First-principles data

Compound; Symmetry; Case; Theory; Remark; Result; expt.
monoclinic K2ThSeS2; C2/m; at 600 K; r2SCAN+rVV10; -; "lattice thermal conductivity 0.85 W m⁻¹ K⁻¹; lattice thermal conductivity κl in the absence of isotopic disorder 0.85 W m⁻¹ K⁻¹; κ_lat (grain size 100 nm) 0.75 W m⁻¹ K⁻¹; lattice thermal diffusivity 0.62 mm²/s; constant-volume volumetric heat capacity ρc_v 1.37 MJ/(m³ K); Cv-weighted anharmonic phonon linewidth as % of frequency 7.2"; -
orthorhombic MnSn2Te3; Pnma; -; r2SCAN+rVV10; -; formation enthalpy -0.3 eV/atom; -
trigonal Co5NiPt3; P31m; -; DFT-HSE06; -; magnetic moment per atom 1.3 μB/atom; -
B1 BaO; -; -; DFT-r2SCAN; -; clamped-ion permittivity ε∞ computed with the r2SCAN functional 3.88; electronic permittivity = 3.83 (rocksalt)
monoclinic TiSnO4; Cm; Nb_{Ti}, site 2a at 0.34 0 0.82; r2SCAN with HSE06 band edges; further charges may be stable; PL FWHM (300 K, hole capture, initial charge 0) 0.59 eV; -
Eu2FeVO6; P21/c; -; DFT-HSE06; -; "maximum absolute local magnetic moment on Eu (atomic-sphere integration) 6.25 μ_B; maximum absolute local magnetic moment on Fe (atomic-sphere integration) 3.98 μ_B; maximum absolute local magnetic moment on V (atomic-sphere integration) 0.83 μ_B; maximum absolute local magnetic moment on O (atomic-sphere integration) 0.12 μ_B"; -
tetragonal Sr2CaAg2; P4/mbm; -; DFT-r2SCAN; -; "unscreened Drude plasma energy 3.08 eV; position of the lowest plasmon resonance 4.44 eV; spectral width of the transmission window above the plasmon 0.00 eV; plasmonic figure of merit −ε′/ε″ at 633 nm 1.5; solar-weighted absorptance of an optically thick sample 30 %; fraction of daylight transmitted by a 10-nm-thick film 50 %"; -
monoclinic CdMoO2(PO4); P21/c; -; r2SCAN+U; -; elastic stiffness C46 2.4 GPa; -
rhombohedral Li4Pt3Si; R32; conduction electrons; HSE06 with spin–orbit coupling; -; "S (900 K, doping 1e+18 cm⁻³) 5 μV K⁻¹; S (900 K, doping 1e+19 cm⁻³) 5 μV K⁻¹; S (900 K, doping 1e+20 cm⁻³) 5 μV K⁻¹; S (900 K, doping 1e+21 cm⁻³) 5 μV K⁻¹"; -
rhombohedral Al6C3N2; R-3m; -; HSE06 with spin–orbit coupling; -; "intrinsic thermopower at 300 K -486 μV K⁻¹; intrinsic thermopower at 600 K -256 μV K⁻¹; intrinsic thermopower at 900 K -182 μV K⁻¹"; -
monoclinic Y4N2Te2Se; C2/m; -; HSE06 with spin–orbit coupling; -; "S (undoped, τ ∝ 1/DOS, 600 K) 487 μV K⁻¹; S (undoped, τ ∝ 1/DOS, 900 K) 297 μV K⁻¹"; -
monoclinic CaLa2B10O19; C2; -; DFT-r2SCAN; -; bulk elastic modulus 116 GPa; -
hexagonal MgNi2Cu3; P6/mmm; -; DFT-r2SCAN; -; bulk elastic modulus 137 GPa; -
orthorhombic CaSiN2; Pbca; H_{i}; DFT-HSE06; -; "trap level Et − Ev (1+/1-) 2.82 eV; trap depth Ec − Et (1+/1-) 1.93 eV"; -
Na2Au; I4/mcm; -; DFT-r2SCAN; metallic, and in good metals electrons carry most of the heat; "B/G ratio 2.21; longitudinal sound velocity vL 2.82 km/s; transverse sound velocity 1.50 km/s; mean sound velocity vm 1.67 km/s; Debye characteristic temperature 170 K; minimum lattice thermal conductivity κ_min 0.38 W m⁻¹ K⁻¹"; -
monoclinic BaFe3As3; P21/m; -; DFT-r2SCAN; -; magnetic moment per atom 1.1 μB/atom; -
monoclinic Sc6Ge2SbTe3; C2/m; -; DFT-r2SCAN; -; electronic density of states at the Fermi level N(EF) 0.24 per eV per atom; -
monoclinic K2TeBr6; P21/c; -; r2SCAN+rVV10; -; energy separation between the two highest valence bands 0.00 eV; -
monoclinic RbBaBO3; C2/m; -; SevenNet-0 (machine-learned potential); -; average volume per atom 17 Å³ per atom; -
NbZn2Ga; P4/mmm; -; DFT-r2SCAN; -; magnetic moment per atom 0.0 μB/atom; -
tetragonal Sr2CaAu4Al3; P-4m2; -; DFT-r2SCAN; -; maximum ρλ over the transport axes 38.2 ×10⁻¹⁶ Ω m²; -
tetragonal Sc2Ti2BiSb; I4mm; -; WC; -; near-Fermi-level density of states (DOS, window half-width ≈ 0.4 eV) 1.147 states/eV per atom; -
orthorhombic Fr2NaAlAs2; Ibam; -; r2SCAN+rVV10; -; "Vzz(Al) 0.131 ×10²¹ V/m²; ηQ(Al) 0.30; absolute value of the nuclear quadrupole coupling constant of aluminum 0.465 MHz; highest Al NQR frequency 0.137 MHz; Vzz(As) -6.68 ×10²¹ V/m²; ηQ(As) 0.26"; -
β-MgAgSb; -; -; HSE06 with spin–orbit coupling; -; "undoped conductivity σ divided by scattering time τ at 300 K 97 ×10¹⁸ per Ω m s; undoped conductivity σ divided by scattering time τ at 600 K 98 ×10¹⁸ per Ω m s; undoped conductivity σ divided by scattering time τ at 900 K 100 ×10¹⁸ per Ω m s"; -
tetragonal CaAgCuSi2; I-4m2; -; PET-MAD-S 1.6 (machine-learned potential); -; "stiffness matrix element C44 54.29 GPa; ν_VRH 0.269; polycrystalline P-wave velocity 5.375 km/s; isotropic aggregate VS 3.022 km/s; Debye temperature from elastic constants 384.7 K"; -
wolframite NiWO4; -; -; vdW-DF3-opt2; -; spin magnetic moment of Ni 1.46 μ_B; ordered moment = 2.25 μB (for Ni, by neutron diffraction, on a single crystal)
Fe2CoPt2Ni; P4mm; -; MACE-MPA-0 (machine-learned potential); -; "stiffness matrix element C44 122.7 GPa; ν_VRH 0.306; polycrystalline P-wave velocity 5.141 km/s; isotropic aggregate VS 2.717 km/s; Debye temperature from elastic constants 382.7 K"; -
Hf0.57Ti0.24Al0.11Si0.08O1.945 glass; -; -; r2SCAN+rVV10; a learned potential made the glass; "Born effective charge averaged over Al atoms 3.12 e; Born effective charge averaged over Hf atoms 5.02 e; Born effective charge averaged over O atoms -2.37 e; Born effective charge averaged over Si atoms 3.63 e; Born effective charge averaged over Ti atoms 4.67 e"; -
tetragonal Co2WSi3; P-4m2; -; PBEsol+DMFT; -; "maximum long-time d-shell magnetic moment in the paramagnetic phase 0.000 μ_B; maximum instantaneous local moment of a d shell 1.347 μ_B"; -
tetragonal Ba4Hg3In; I4/mmm; -; DFT-r2SCAN; -; maximum ρλ over the transport axes 21.9 ×10⁻¹⁶ Ω m²; -
La2RhAu3Zn4; P-4m2; neutral Au vacancy (5-fold site), 30-atom cell; DFT-PBEsol; -; near-Fermi-level density of states (DOS, window half-width ≈ 0.4 eV) 0.599 states/eV per atom; -
1L-BiOBr/1L-CdI2; -; -; r2SCAN+rVV10; -; "Eb 9.97 meV/Å²; separation between the two sheets 3.66 angstrom; interface dipole barrier 0.000122 eV"; -